First-principles data

- EuMnSbF (#59), 3 GPa: DFT (r2SCAN) maximum spin magnetic moment on a single atom 6.772 μ_B
- Na$_{2}$AuCoO$_{4}$ (#6): MS1 maximum spin magnetic moment on a single atom 1.672 μ_B
- RuScBa₂O₆ (Fm3̄m): HSEsol (remark: not the ground state) maximum spin magnetic moment on a single atom 1.780 μ_B; vs experimental value: ordered moment = 2.04 μB (for Ru, 3 K, neutron powder diffraction)
- FeGaO$_{4}$ (#109): HSE12s maximum spin magnetic moment on a single atom 3.118 μ_B
- ScCr2AlO6 (R3), +1.6% uniaxial strain along [0001]: DFT-PBEsol maximum spin magnetic moment on a single atom 2.805 μ_B, MAE per atom (> 0 for easy axis) -0.003 meV per atom, uniaxial magnetocrystalline anisotropy constant K$_{u}$ (positive for easy axis) -0.053 MJ/m³, orbital moment m$_{orb}$ of the most strongly magnetic element -0.028 μ_B, strain energy per atom 1.705 meV per atom, uniaxial stress σ (positive in tension) 3.760 GPa
- RbCrI3 (C2/m), spins ferromagnetic: DFT-PBEsol maximum spin magnetic moment on a single atom 3.615 μ_B
- O3-NaFeO$_{2}$: hybrid DFT (HSE06) (remark: not the ground state) maximum spin magnetic moment on a single atom 4.181 μ_B; vs experimental value: NaFeO2 (β, Pna21): ordered moment = 4.2 μB (for Fe, 290 K)
- PdNiF6 (R-3), (10-10) surface, 4.3 Å film: DFT (r2SCAN) maximum spin magnetic moment on a single atom 2.072 μ_B
- BaUTe4 (C2/m): HISS (remark: doubtful: the k-mesh, or the interpolation on it, may be too coarse) maximum spin magnetic moment on a single atom 2.060 μ_B
- BeMn$_{3}$Te$_{4}$ (#115), in the BeZn$_{3}$Te$_{4}$ lattice: hybrid DFT (HSE06) maximum spin magnetic moment on a single atom 4.507 μ_B
- SrMnCl$_{4}$ (#10), FM configuration: DD-r²SCANH maximum spin magnetic moment on a single atom 4.636 μ_B
- C$_{14}$H$_{20}$CuF$_{12}$N$_{2}$O$_{2}$ (#13): HSE03 maximum spin magnetic moment on a single atom 0.669 μ_B
- Rb2CuF5 (P4/mmm): r²SCAN+D4 maximum spin magnetic moment on a single atom 1.156 μ_B
- rhodochrosite (manganese carbonate), uniaxial [0001] strain of +2%: DFT (r2SCAN) maximum spin magnetic moment on a single atom 4.566 μ_B, strain energy per atom 0.993 meV per atom, uniaxial stress σ (positive in tension) 1.802 GPa; vs experimental value: unstrained MnCO3 (calcite, R-3c): ordered moment = 5 μB (for Mn)
- CoCu$_{3}$ (#221), tetrahedral spin order: DFT (LDA) maximum spin magnetic moment on a single atom 1.041 μ_B, relative energy vs. the run started with all spins parallel 31.13 meV per Co atom
- V₂YDyO₈ (I4̄m2): HISS maximum spin magnetic moment on a single atom 4.936 μ_B
- La2NiRuO6 (P21/c): BEEF-vdW maximum spin magnetic moment on a single atom 1.511 μ_B
- VPt$_{3}$S$_{3}$Se$_{5}$ (#8), two-dimensional crystal, layer count 1: r²SCAN+D3(BJ) maximum spin magnetic moment on a single atom 1.262 μ_B
- Mg$_{3}$FeO$_{4}$ (#221): mBEEF (remark: not the ground state) maximum spin magnetic moment on a single atom 3.528 μ_B
- CsOsF$_{6}$ (#148), +1.5% uniaxial strain parallel to [1-100]: hybrid DFT (HSE06) maximum spin magnetic moment on a single atom 1.728 μ_B, strain energy per atom 0.175 meV per atom, uniaxial stress σ (positive in tension) 0.252 GPa
- CsCrSe$_{2}$ (#166), (11-20) face, 3.9 Å thin film: hybrid DFT (HSE06) maximum spin magnetic moment on a single atom 3.201 μ_B